Calculated properties

Formula; Symmetry; Functional; Result; experimental value
defect chalcopyrite ZnGa2Te4; I-4; r2SCAN+rVV10; "highest mode slope 5.8 cm-1/GPa; highest mode Gruneisen parameter 0.99; least Gruneisen parameter of modes from 50 cm-1 -0.1; bulk modulus 37 GPa"; ZnGa2Te4 (alloy, I-42m): bulk modulus 39.8 GPa (295 K, diamond-anvil X-ray diffraction to 12.1 GPa)
B2 YbIn; -; r2SCAN; "highest mode slope 4.1 cm-1/GPa; highest mode Gruneisen parameter 1.70; least Gruneisen parameter of modes from 50 cm-1 1.7; bulk modulus 47 GPa"; -
Y-Mg-In compound YMgIn; P-62m; r2SCAN; "highest mode slope 7.4 cm-1/GPa; highest mode Gruneisen parameter 1.55; least Gruneisen parameter of modes from 50 cm-1 1.1; bulk modulus 58 GPa"; -
calcium gallium oxide CaGa4O7; C2/c; r2SCAN; "highest mode slope 6.0 cm-1/GPa; highest mode Gruneisen parameter 0.85; least Gruneisen parameter of modes from 50 cm-1 -4.5; bulk modulus 113 GPa"; -
C14 Laves phase NbCo2; -; r2SCAN; "highest mode slope 2.8 cm-1/GPa; highest mode Gruneisen parameter 1.62; bulk modulus 193 GPa"; -
K2PdO2; Immm; r2SCAN; "highest mode slope 5.9 cm-1/GPa; highest mode Gruneisen parameter 0.68; least Gruneisen parameter of modes from 50 cm-1 0.62; bulk modulus 60 GPa"; -
La-Rh-Ga compound La2Rh2Ga; Cmce; r2SCAN; "highest mode slope 3.5 cm-1/GPa; highest mode Gruneisen parameter 1.20; least Gruneisen parameter of modes from 50 cm-1 -0.7; bulk modulus 81 GPa"; -
CaAl12Si4O27; P-3; r2SCAN; "highest mode slope 3.9 cm-1/GPa; highest mode Gruneisen parameter 0.88; least Gruneisen parameter of modes from 50 cm-1 0.68; bulk modulus 225 GPa"; -
lithium strontium phosphide LiSrP; P63/mmc; r2SCAN; "highest mode slope 11.5 cm-1/GPa; highest mode Gruneisen parameter 1.33; least Gruneisen parameter of modes from 50 cm-1 -0.08; bulk modulus 47 GPa"; -
Ce4As3; I-43d; r2SCAN+rVV10; "highest mode slope 4.0 cm-1/GPa; highest mode Gruneisen parameter 1.49; least Gruneisen parameter of modes from 50 cm-1 0.2; bulk modulus 64 GPa"; -
calcium palladium fluoride CaPdF4; I4/mcm; r2SCAN; "highest mode slope 6.0 cm-1/GPa; highest mode Gruneisen parameter 0.98; least Gruneisen parameter of modes from 50 cm-1 -0.4; bulk modulus 85 GPa"; -
NiAs-type TiSe; P63/mmc; r2SCAN; "highest mode slope 3.4 cm-1/GPa; highest mode Gruneisen parameter 0.89; least Gruneisen parameter of modes from 50 cm-1 0.89; bulk modulus 73 GPa"; -